First-principles data

- Pb2Zn2Se3Te [Cm, no. 8]: DFT (r2SCAN) volume 29.0 Å³/atom
- VFeRhPt [Pmmm, no. 47]: DFT (LDA) (remark: doubtful) volume 12.7 Å³/atom
- AgAuO2 [P2/m, no. 10], SL with (m, n) = (1, 1): rev-vdW-DF2 volume 14.7 Å³/atom
- FeGe2 [Fmmm]: DFT-PBEsol volume 13.7 Å³/atom
- MnGa4 [Im-3m, no. 229], under biaxial strain of -1% in the (001) plane: DFT-PBEsol volume 16.6 Å³/atom
- Ti2Ag3 [I4/mmm], at 5 GPa: DFT (r2SCAN) volume 16.5 Å³/atom
- CaMnGe [P-62m]: DFT (r2SCAN) volume 21.0 Å³/atom; vs expt.: CaMnGe (P4/nmm): volume = 21.68 Å³/atom (diffraction)
- BaMgTe2 [Pnma, no. 62]: r2SCAN+rVV10 volume 34.8 Å³/atom
- FrAuBr3 [I4/mmm]: r2SCAN+rVV10 volume 33.8 Å³/atom
- Zr2MnPt [P4/mmm, no. 123]: DFT (r2SCAN) volume 18.6 Å³/atom
- SnGeF6 [C2/m, no. 12]: DFT (r2SCAN) volume 13.2 Å³/atom
- Zr3O [R-3c, no. 167], +2.25% uniaxial strain parallel to [11-20]: PET-OMat-S (machine-learned potential) volume 18.2 Å³/atom; vs expt.: unstrained Zr3O (R-3c): volume = 17.83 Å³/atom (diffraction)
- Ga3NPSb [P3m1, no. 156], at p = 4 GPa: mBEEF volume 18.8 Å³/atom
- BaO3 [Aea2]: optB88-vdW volume 17.5 Å³/atom
- MgHfPd2 [Cmmm, no. 65]: HISS volume 17.6 Å³/atom
- Pd2AgCu3 [I4/mmm, no. 139]: EAM (force field) (remark: doubtful: it relaxed to a cell whose proportions differ from the given one's by over 8%) volume 14.0 Å³/atom